Calculated properties

- monoclinic Al3Dy2Si2 [C2/m]: r²SCAN plasma frequency 4.30 eV, rms Fermi velocity 7.08 ×10⁵ m/s, resistivity times mean free path 19.9 ×10⁻¹⁶ Ω m², lowest plasma frequency 3.87 eV, highest plasma frequency 4.60 eV, resistivity times mean free path along best axis 18.0 ×10⁻¹⁶ Ω m²
- La2Pd3AlGe4 [P-4m2]: r²SCAN permittivity at 633 nm (ε1) 3.5, permittivity at 633 nm (ε2) 15
- CsKCa2Bi2 [P4mm]: HSE calculated least direct gap 1.63 eV, calculated band gap with spin-orbit coupling 1.11 eV, calculated least direct gap with spin-orbit coupling 1.18 eV
- a-O0.5714In0.1429Ga0.1429Zn0.1429, thallium atom occupying a gallium site (Tl_Ga), mean across sites: HSE (remark: this method failed its lab check; a learned potential made the glass; often metastable) transition level above valence band (0/-1) 3.02 eV, transition level below conduction band (0/-1) -0.30 eV, transition level above valence band (-1/-2) 2.28 eV, transition level below conduction band (-1/-2) 0.45 eV, transition level above valence band (0/-2) 2.68 eV, transition level below conduction band (0/-2) 0.01 eV
- amorphous Ge41Se59: r²SCAN+rVV10 (remark: a learned potential made the glass) mean Born charge (Ge) 2.30 e, mean Born charge (Se) -1.60 e
- 6H-SrMnO3 [P63/mmc]: r²SCAN+U (remark: has imaginary modes; without LO-TO splitting) top optical phonon 818 cm⁻¹ [experiment: SrMnO3 (Pm-3m): highest zone-centre phonon = 508 cm⁻¹ (polycrystal, 95.8% dense, 80 K, Raman)]
- orthorhombic yttrium tungstate: r²SCAN elastic constant (C11) 42.1 GPa, elastic constant (C12) 12.0 GPa, elastic constant (C13) 12.4 GPa, elastic constant (C22) 75.6 GPa, elastic constant (C23) 47.5 GPa, elastic constant (C33) 78.1 GPa
- orthorhombic MgSiAsP [I2_12_12_1]: r²SCAN+rVV10 volume 21.9 Å³ per atom
- orthorhombic FeMn2Nb3Si3 [Amm2], double counting: fixed, bands: r2scan, kelvin: 600: r²SCAN+DMFT at 600 K with a fixed double counting, paramagnetic paramagnet's gap by DMFT 0.0 eV, paramagnet's largest lasting local moment along one axis by DMFT 1.09 μB, largest instantaneous local moment along one axis by DMFT 2.18 μB
- HfZrO4 (HZO) [Pc], yttrium atom occupying a hafnium lattice site next to a tantalum atom occupying a hafnium lattice site (Y_Hf–Ta_Hf), chemically ordered alloy: PBE0 metastable transition level above valence band (-1/-2) 5.65 eV
- monoclinic Ni3CaSr2Si6 [C2/m]: HSE calculated band gap 0.00 eV
- a-BSiPOx (B:Si:P = 41:32:27): r²SCAN+rVV10 (remark: a learned potential made the glass) density 2.210 g/cm³, Young's modulus 44.522 GPa, mean coordination of the cations 3.665, mean bond length 1.512 Å, formation energy -2.574 eV/atom
- hexagonal PtCaO3 [P6_3mc]: evGW0@r²SCAN calculated smallest direct gap 4.442 eV
- tetragonal AuPtNb2 [I4/mmm]: GGA-PBEsol lowest optical phonon at the zone centre (negative if imaginary) 73.63 cm⁻¹, resistivity from phonons at 300 K (in the basal plane) 12.27 μΩ cm, resistivity from phonons at 300 K (along c) 15.88 μΩ cm, electron-phonon coupling constant λ 0.474, electrons' mean free path at 300 K 7.206 nm
- cubic SnRuCoSc [F-43m]: r²SCAN mean Bader basin volume (Sc) 9.8 Å³, mean Bader basin volume (Co) 14.7 Å³, mean Bader basin volume (Ru) 19.9 Å³, mean Bader basin volume (Sn) 17.8 Å³
- V6CuAl5 [Immm]: r²SCAN (remark: The state that began with all its spins parallel has lost its moments, and lies 120 meV per spin above this order in r2SCAN, which is far less than parallel spins do in the model. So its spins don't follow the model, and none of these values can be relied on) Neel temperature 1830 K, mean field temperature 2400 K, Curie Weiss temperature -1850 K, magnon bandwidth 782 meV, fastest magnon speed 210 km/s
- hexagonal AlHf3 [P6_3/mmc]: r²SCAN unscreened plasma energy of free electrons 2.34 eV, least unscreened plasma energy over polarisations 1.89 eV, lowest plasmon 17.17 eV, sunlight absorbed by an opaque piece 42 %, daylight through a 10 nm film 24 %, width of hyperbolic range 0.00 eV
- NbAs [Cmcm]: HISS density of states within about 0.4 eV of the Fermi level 0.338 states/eV per atom
- amorphous GeO2, C on Ge's site, mean over sites: HSE (remark: this method missed its lab check; a learned potential made the glass; only 1 of 6 sites gave a value) vertical level above valence band (charge -2 to -1) 2.14 eV, vertical level below conduction band (charge -2 to -1) 3.01 eV
- SnO2(100) on Ta2O5(110), lattice match 2: r²SCAN+rVV10 with HSE06 band edges valence offset (film less substrate) -1.08 eV, conduction offset (film less substrate) -2.92 eV
- SrAu4Al8Si [P4mm], (001) surface, ending in half a plane of Sr over Au: r²SCAN work function 2.08 eV
- orthorhombic Sb (antimony) [Imma], (011) facet: r²SCAN+D4 work function 4.37 eV [experiment: Sb (A7, R-3m): work function = 4.56 eV (photoelectric)]
- amorphous Y2O3, interstitial Cl, mean over sites: HSE (remark: this method failed its lab check; a learned potential made the glass; only 2 of 6 sites gave a value) effective correlation energy U (charge 0) -1.08 eV
- Ti(0001) on YVO4(100) (zircon structure): r²SCAN+rVV10 with HSE06 band edges electron barrier 0.17 eV